intermetallic Hf3Ti2In (Cmmm) by r2SCAN → log moment slope with log volume 1.83, hydrostatic bulk modulus 104 GPa
Mn2CoGa (F-43m) by HSE06 (remark: doubtful; without LO-TO splitting) → highest zone-center phonon 246 cm⁻¹
erbium nickelate(010) (Pnma) by r2SCAN → surface energy 1.61 J/m²
Cu2ZnSnS4 (P-42m), at 300 K by r2SCAN → frequency below which heat is carried in 100 nm grains (50%) 56 cm-1, frequency below which heat is carried in 100 nm grains (90%) 110 cm-1
SrInS2Cl (C2/m), on the lattice of SrBiS2Cl by PBEsol → lowest optical phonon at the zone centre (negative if imaginary) -28.79 cm⁻¹, mean electronic relative permittivity 5.004, long-wavelength refractive index (mean over directions) 2.237
scandium platinum silicide ScPt7Si2 (I4/mmm) by r2SCAN → elastic constant (C11) 319 GPa, elastic constant (C12) 200 GPa, elastic constant (C13) 158 GPa, elastic constant (C33) 337 GPa, elastic constant (C44) 67.3 GPa, elastic constant (C66) 140 GPa
alpha-lithium gallium oxide by r2SCAN → electron Frohlich coupling 1.89, electron polaron binding 159 meV, electron polaron mass 0.61 m_e, mean longitudinal polar phonon 82 meV
strontium tin selenide SrSn4Se8 (R-3m) by r2SCAN+rVV10 → elastic constant (C11) 67.4 GPa, elastic constant (C12) 29.0 GPa, elastic constant (C13) 10.4 GPa, elastic constant (C33) 32.7 GPa, elastic constant (C44) 13.6 GPa, elastic constant (C14) -4.9 GPa
cobalt telluride Co3Te4 (C2/m) by r2SCAN → bulk modulus 67 GPa
wurtzite CoO (P63mc) by r2SCAN+U+rVV10 → calculated band gap 1.26 eV
cobalt gallium vanadium selenide CoGaV3Se8 (R3m) by r2SCAN → mean phonon frequency (Co) 176 cm-1, mean phonon frequency (Ga) 177 cm-1, mean phonon frequency (V) 231 cm-1, mean phonon frequency (Se) 157 cm-1
AgGeP (R3m) by LDA → electron effective mass 0.17 electron masses
Ni3AsSe (Pmc21) by r2SCAN → states at the Fermi level 0.74 per eV per atom
samarium rhodium silicide SmRhSi3 (I4mm), (101) slab, top layer half a layer of Sm, then Si by r2SCAN → work function 3.18 eV
amorphous Ni61Si23Mg16 by r2SCAN (remark: a learned potential made the glass; this method failed its lab check) → total thermal conductivity at 300 K 6.62 W/(m K), electronic thermal conductivity at 300 K 5.88 W/(m K), vibrational thermal conductivity at 300 K 0.73 W/(m K)
P2/c ScNbO4(010) on R-3c TeO3(11-20), fit 2 by r2SCAN+rVV10 with HSE06 band edges → valence offset (film less substrate) 0.476 eV, conduction offset (film less substrate) 2.47 eV
strontium rhodium carbide SrRhC2 (Amm2) by r2SCAN → permittivity at 633 nm (ε1) 11, permittivity at 633 nm (ε2) 13
rubidium sodium mercury fluoride RbNaHgF6 (P312), lattice parameters set to CsNaHgF6 values by r2SCAN → lowest optical phonon at the zone centre (negative if imaginary) -123.6 cm⁻¹
intermetallic Ca2ScPd4Sn3 (P-4m2) by r2SCAN → states at the Fermi level per eV per atom of its element (Ca 3d) 0.34, states at the Fermi level per eV per atom of its element (Sc 3d) 0.71, states at the Fermi level per eV per atom of its element (Pd 4d) 0.21, states at the Fermi level per eV per atom of its element (Sn 5s) 0.037, states at the Fermi level per eV per atom of its element (Sn 5p) 0.52
cesium lanthanum cerium sulfide Cs4La3CeS8 (R-3m) by r2SCAN+rVV10 → electrons per atom (filled shells, Cs 5p) 6.0, band centre from the valence band top (filled shells, Cs 5p) -9.54 eV, electrons per atom (filled shells, La 5d) 1.7, electrons per atom (filled shells, La 4f) 0.2, band centre from the valence band top (filled shells, La 4f) -2.42 eV, electrons per atom (filled shells, Ce 5d) 1.7
scandium nickel germanide Sc5Ni2Ge (I4/mcm) by r2SCAN → volume 18.7 Å³ per atom
CsAgBr2 (R-3m) by HSE06 → calculated smallest direct gap 3.689 eV
intermetallic ScRu4ZnGa2 (P4/mmm) by r2SCAN → field gradient Vzz (Sc) -0.53 ×10²¹ V/m², field gradient's asymmetry (Sc) 0.00, quadrupole coupling size (Sc) 2.81 MHz, highest NQR line (Sc) 0.601 MHz, field gradient Vzz (Ru) -3.11 ×10²¹ V/m², field gradient's asymmetry (Ru) 0.46
InN (F-43m) by AM05 → volume 15.9 Å³ per atom; vs observed: InN (P63mc): volume 15.39 Å³/atom (diffraction)
rubidium platinum gold oxide Rb2PtAuO4 (Amm2) by r2SCAN shifted to the HSE06 gap → refractive index at 589 nm (along a) 0.00, refractive index at 589 nm (along b) 1.65, refractive index at 589 nm (along c) 2.00
IrSbS (Pca21) by r2SCAN → field gradient Vzz (Sb) 43.1 ×10²¹ V/m², field gradient's asymmetry (Sb) 0.06, quadrupole coupling size (Sb) 565 MHz, highest NQR line (Sb) 169 MHz, field gradient Vzz (S) 2.34 ×10²¹ V/m², field gradient's asymmetry (S) 0.43
CaBi3O7 (Pnma) by r2SCAN → mean Bader basin volume (Ca) 12.0 Å³, mean Bader basin volume (Bi) 17.1 Å³, mean Bader basin volume (O) 15.3 Å³
CaIrGeSi2 (I4mm), 193Ir nuclear gamma resonance (NGR) spectrum by r2SCAN → isomer shift against Ir metal (Ir) 0.80 mm/s
titanium vanadium oxide Ti3V2O9 (C2/c) by r2SCAN+U → Neel temperature 59 K, mean field temperature 98 K, Curie Weiss temperature 43 K, magnon bandwidth 43 meV, fastest magnon speed 6.3 km/s, slowest magnon speed 3.6 km/s
yttrium rhodium germanide Y2RhGe (Amm2) by PBEsol → formation energy -0.88 eV per atom
HfAgSi (P-6m2) by r2SCAN → bulk modulus 144 GPa
CsNaBa2Hg2Te2Se2F2 (Cm) by r2SCAN+rVV10 → formation energy -1.86 eV per atom